First-principles data

Within HSE06 hybrid DFT, trigonal K3NaZn2F8 [P-3m1] is found to have a theoretical minimum direct energy gap of 7.09 eV and a theoretical band gap with SOC of 7.07 eV.

Within HSE06 hybrid DFT, monoclinic BaSiP2 [C2/c] is found to have a theoretical minimum direct energy gap of 1.45 eV.

Within HSEsol, CaTiSiO5 [C2/c] is found to have a theoretical minimum direct energy gap of 4.89 eV.

NbI5 [P-1] was studied in HSE06 hybrid DFT, where its theoretical minimum direct energy gap equals 1.41 eV, its theoretical band gap with SOC equals 0.99 eV and its theoretical minimum direct band gap with spin-orbit coupling equals 1.11 eV. In the lab, NbI5 (phase not stated) shows a band gap of 1.0 eV.

orthorhombic RbWO2F3 [Imma] was studied in HSE06 hybrid DFT, where its theoretical minimum direct energy gap equals 5.81 eV, its theoretical band gap with SOC equals 5.65 eV and its theoretical minimum direct band gap with spin-orbit coupling equals 5.67 eV.

Within HSE06 hybrid DFT, tetragonal K2Li2SeS [P4mm] is found to have a theoretical minimum direct energy gap of 3.82 eV and a theoretical band gap with SOC of 3.72 eV.

Within HSE06 hybrid DFT, trigonal NaInHfF6 [P-31c] is found to have a theoretical minimum direct energy gap of 5.30 eV, a theoretical band gap with SOC of 5.29 eV and a theoretical minimum direct band gap with spin-orbit coupling of 5.29 eV.

tetragonal TlCuSe [P4/nmm] was studied in r²SCAN+rVV10, where its theoretical minimum direct energy gap equals 0.93 eV and its theoretical band gap with SOC equals 0.00 eV. In experiments on TlCuSe (P4/nmm), the band gap is 0.56 eV (polycrystal, doped, Arrhenius fit of Hall carrier density).

CuMg2O3 [Immm] was studied in r²SCAN+U, where its theoretical minimum direct energy gap equals 1.33 eV.

U2(C2O4)F6·2H2O [C2/c] was studied in HSE06 hybrid DFT, where its theoretical minimum direct energy gap equals 3.48 eV.

cubic Tl2CuRhBr6 [Fm-3m] was studied in HSE06 hybrid DFT, where its theoretical minimum direct energy gap equals 1.40 eV, its theoretical band gap with SOC equals 0.96 eV and its theoretical minimum direct band gap with spin-orbit coupling equals 1.29 eV.

Within r2SCAN meta-GGA, monoclinic CsRb2KV2O7 [C2/m] is found to have a theoretical minimum direct energy gap of 3.92 eV.

Within HSE06 hybrid DFT, chalcopyrite CaGeN2 is found to have a theoretical minimum direct energy gap of 4.03 eV and a theoretical band gap with SOC of 4.03 eV.

orthorhombic BiCd2O2(AsO4) [Cmc21] was studied in HSE06 hybrid DFT, where its theoretical minimum direct energy gap equals 3.75 eV, its theoretical band gap with SOC equals 3.70 eV and its theoretical minimum direct band gap with spin-orbit coupling equals 3.74 eV.

Within r²SCAN+rVV10, CdZrI6 [P-31m] is found to have a theoretical minimum direct energy gap of 1.83 eV and a theoretical band gap with SOC of 1.62 eV.

Within HSE06 hybrid DFT, tetragonal Y2Ti2O5S2 [I4/mmm] is found to have a theoretical minimum direct energy gap of 1.98 eV, a theoretical band gap with SOC of 1.93 eV, a mass density of 4.30 g/cm^3 and a formation energy with respect to competing phases of -37 meV atom⁻¹. Experiment gives it a band gap of 1.9 eV.

Within HSE06 hybrid DFT, Hg3UTe2Br6 [C2/m] is found to have a theoretical minimum direct energy gap of 2.51 eV.

Within r²SCAN+rVV10, orthorhombic Cs7SbH2Br2 [Imm2] is found to have a theoretical minimum direct energy gap of 1.26 eV and a theoretical band gap with SOC of 1.01 eV.

Within HSE06 hybrid DFT, orthorhombic Cs3Ca2H7 [Cmmm] is found to have a theoretical minimum direct energy gap of 3.88 eV and a theoretical band gap with SOC of 3.78 eV.

Within HSE06 hybrid DFT, monoclinic Na2Ca3(O2)4 [C2/c] is found to have a theoretical minimum direct energy gap of 4.60 eV, a mass density of 2.98 g/cm^3 and a formation energy with respect to competing phases of 61 meV atom⁻¹.

Tl3CeY2Te6 [C2/m] was studied in HSE06 hybrid DFT, where its theoretical minimum direct energy gap equals 1.78 eV.

orthorhombic Sr4V2O4(Se2O5)(SeO3)4 [Fdd2] (geometry optimized with r2SCAN) was studied in r²SCAN0, where its theoretical minimum direct energy gap equals 5.10 eV. In the lab, it shows a band gap of 2.66 eV (powder, UV-vis diffuse reflectance).

triclinic V9Sb7O32 [P-1] was studied in HSE06 hybrid DFT, where its theoretical minimum direct energy gap equals 1.53 eV.

Within r²SCAN+U, orthorhombic V2W3O12 [Pbcn] is found to have a theoretical minimum direct energy gap of 1.45 eV.

monoclinic Sr2GaBr [P21/m] was studied in HSE06 hybrid DFT, where its theoretical minimum direct energy gap equals 0.21 eV, its theoretical band gap with SOC equals 0.09 eV and its theoretical minimum direct band gap with spin-orbit coupling equals 0.21 eV.

Within SCAN, cerussite (PbCO3) is found to have a theoretical minimum direct energy gap of 3.80 eV. In experiments on it, the band gap is 4.4 eV.

Within HSE06 hybrid DFT, orthorhombic RaSbO2Cl [Cmcm] is found to have a theoretical minimum direct energy gap of 3.77 eV, a theoretical band gap with SOC of 3.75 eV and a theoretical minimum direct band gap with spin-orbit coupling of 3.75 eV.

CsTl2ZnF5 [I4/mcm] was studied in HSE06 hybrid DFT, where its theoretical minimum direct energy gap equals 4.26 eV, its theoretical band gap with SOC equals 4.13 eV and its theoretical minimum direct band gap with spin-orbit coupling equals 4.16 eV.

Within r²SCAN+rVV10, triclinic In2SnO5 [P1] is found to have a theoretical minimum direct energy gap of 1.81 eV.

monoclinic VIBr [P21/m] was studied in HSE06 hybrid DFT, where its theoretical minimum direct energy gap equals 3.85 eV and its theoretical band gap with SOC equals 3.83 eV.

orthorhombic Zn2Br3Cl [Pmm2] was studied in HSE06 hybrid DFT, where its theoretical minimum direct energy gap equals 4.32 eV and its theoretical band gap with SOC equals 4.23 eV.

Within HSE06 hybrid DFT, hexagonal Ca4H6O [P63mc] is found to have a theoretical minimum direct energy gap of 4.55 eV, a mass density of 1.94 g/cm^3 and a formation energy with respect to competing phases of 72 meV atom⁻¹.